DFT results

Within EAM (force field), Ag4Cu5 (space group I4/mmm, #139) is found to have a bulk modulus of 115 GPa.
Within r²SCAN, GeS8V4 (space group I-4m2, #119) is found to have a bulk modulus of 64 GPa. When GeS8V4 (F-43m) is measured, the bulk modulus is 105 GPa (give or take 4, at room temperature, by x-ray diffraction under pressure, on a powder).
Within r²SCAN, LaNiPt4 (space group P6/mmm, #191) is found to have a bulk modulus of 185 GPa.
BaSrGa4 (space group Immm) was studied in r²SCAN, where its bulk modulus equals 44 GPa.
Ge2PdZr6 (space group P-62m, #189) was studied in r²SCAN, where its bulk modulus equals 124 GPa.
AlLa5Si2 (space group I4/mcm, #140) was studied in r²SCAN, where its bulk modulus equals 45 GPa.
AsC8Nb15 (space group Cm, #8) was studied in r²SCAN, where its bulk modulus equals 196 GPa.
Within GGA-PBEsol, HfScAg8 (space group P4/m) is found to have a bulk modulus of 124 GPa.